First-principles data

At the r²SCAN+rVV10 level, CaSb₂O₄ [R3̄m, no. 166] shows a volume per atom of 17.0 Å³/atom. According to r²SCAN+rVV10, Rb₃Pt₂Sc₃S₁₀ [Cm, no. 8] has a volume per atom of 24.8 Å³/atom. According to DFT-PBEsol, YTaO₄ [I4̄m2, no. 119] has a volume per atom of 14.6 Å³/atom. Experimentally, YTaO4 (P2/c) has a volume of 12.21 Å³/atom (diffraction). According to DFT-r2SCAN, YbTl [Pm-3m] has a volume per atom of 27.4 Å³/atom. As measured, YbTl (Pm-3m) has a volume of 28.00 Å³/atom (diffraction). At the DFT-PBEsol level, L12 ScAl3 [Pm-3m] (+1.6% biaxial strain in the (111) plane) shows a volume per atom of 17.3 Å³/atom. At the r²SCAN+rVV10 level, Rb₃PdC₂F [P4/mmm, no. 123] shows a volume per atom of 25.7 Å³/atom. According to r²SCAN+rVV10, K₂MgSiS₄ [I4̄, no. 82] has a volume per atom of 25.0 Å³/atom. At the r²SCAN+U level, Sr2FeRuO6 [P-1] shows a volume per atom of 12.1 Å³/atom. According to DFT-r2SCAN, Sm₇Hg₆Si₂ [Cmmm, no. 65] has a volume per atom of 25.6 Å³/atom. At the MACE-MPA-0 (machine-learned potential) level, Ir₈Ge₃Si [Pmm2, no. 25] shows a volume per atom of 14.4 Å³/atom. At the r²SCAN+rVV10 level, La₂CI₂ [P2/m, no. 10] shows a volume per atom of 33.8 Å³/atom. According to r²SCAN+D3(BJ), AlAs (under biaxial strain of +1.5% in the (110) plane) has a volume per atom of 23.0 Å³/atom. In the lab, unstrained AlAs (F-43m) shows a volume of 22.67 Å³/atom (diffraction). According to DFT-PBEsol, BaTaNbO₆ [P6̄, no. 174] has a volume per atom of 15.4 Å³/atom. According to DFT-PBE, TiCuAl [I4mm, no. 107] has a volume per atom of 14.6 Å³/atom. At the DFT (LDA) level, diamond-cubic Ge [Fd-3m] (at 0.5 GPa) shows a volume per atom of 22.6 Å³/atom. Experimentally, Ge (Fd-3m) at ambient pressure has a volume of 22.63 Å³/atom (diffraction). At the DFT-r2SCAN level, FeCrTiS₄ [Imma, no. 74] shows a volume per atom of 18.2 Å³/atom. At the DFT-r2SCAN level, YNi₂B₂C [I4/mmm, no. 139] shows a volume per atom of 10.7 Å³/atom. According to DFT-r2SCAN, ThRhSn [F4̄3m, no. 216] has a volume per atom of 25.2 Å³/atom. At the DFT-r2SCAN level, NbFeCo [Cmcm, no. 63] shows a volume per atom of 13.5 Å³/atom. According to r²SCAN+rVV10, LaAgAs₂ [P4/nmm, no. 129] has a volume per atom of 22.3 Å³/atom. At the DFT-r2SCAN level, Sr₂Cu₂Cl [P6̄m2, no. 187] shows a volume per atom of 26.0 Å³/atom. At the PET-OMat-S (machine-learned potential) level, Mo₃Ru₅ [Pmm2, no. 25] (under biaxial strain of -1.5% in the (001) plane) shows a volume per atom of 14.3 Å³/atom. According to DFT-r2SCAN, Sr₄PtO₆ [R3̄c, no. 167] has a volume per atom of 14.8 Å³/atom. In experiments on it, the volume is 14.81 Å³/atom (diffraction). According to DFT (LDA), SrAg2Si2 [I4/mmm] has a volume per atom of 18.9 Å³/atom. As measured, it has a volume of 20.11 Å³/atom (diffraction). According to TPSS, rutile SnO₂ [P4₂/mnm, no. 136] (rutile-type starting structure) has a volume per atom of 12.4 Å³/atom. Measurements on it find a volume of 11.92 Å³/atom (diffraction). At the DFT-PBEsol level, CaZnSi [P6₃/mmc, no. 194] shows a volume per atom of 20.4 Å³/atom. According to r²SCAN+D4, CdI [C2/m, no. 12] has a volume per atom of 39.1 Å³/atom. According to DFT-PBEsol, tetragonal LaC₂ [I4/mmm, no. 139] (under biaxial strain of -1.2% in the (001) plane) has a volume per atom of 16.1 Å³/atom. In experiments on unstrained LaC2 (I4/mmm), the volume is 16.95 Å³/atom (diffraction). At the DFT-r2SCAN level, LaY₂Si [P3̄m1, no. 164] shows a volume per atom of 33.0 Å³/atom. According to DFT-PBE, Hf₂ReRu₃Si₂ [Pn3̄m, no. 224] has a volume per atom of 15.0 Å³/atom. At the DFT-r2SCAN level, ScSe [P6₃/mmc, no. 194] shows a volume per atom of 20.6 Å³/atom. In experiments on ScSe (Fm-3m), the volume is 20.09 Å³/atom (diffraction). According to PET-MAD-S 1.6 (machine-learned potential), rutile-type RuO₂ has a volume per atom of 10.4 Å³/atom. When it is measured, the volume is 10.46 Å³/atom (diffraction).